Calculations on ZnTe in Pnma, #62 (0.5 GPa) with r2SCAN yield a mean electron effective mass of 0.29 electron masses. In experiments on ZnTe (F-43m) at ambient pressure, the electron mass is 0.13 m_e. Calculations on CdGaSbS in R3m, #160 with r2SCAN+SOC (remark: The undoped crystal's own electrons and holes change the coefficient by 10 μV/K or more up to 10¹⁸ per cm³ at 600 K and up to 10¹⁹ at 900 K, and the second set's often at heavier doping and lower temperature too. Those values hang on the gap, and on giving electrons and holes the same relaxation time. r2SCAN usually makes a gap too narrow. HSE06 gives these bands a gap of 0.68 eV) yield a undoped carriers of each sign (300 K) of 1.7e+15 per cm³, a undoped carriers of each sign (600 K) of 2.1e+17 per cm³ and a undoped carriers of each sign (900 K) of 1.5e+18 per cm³.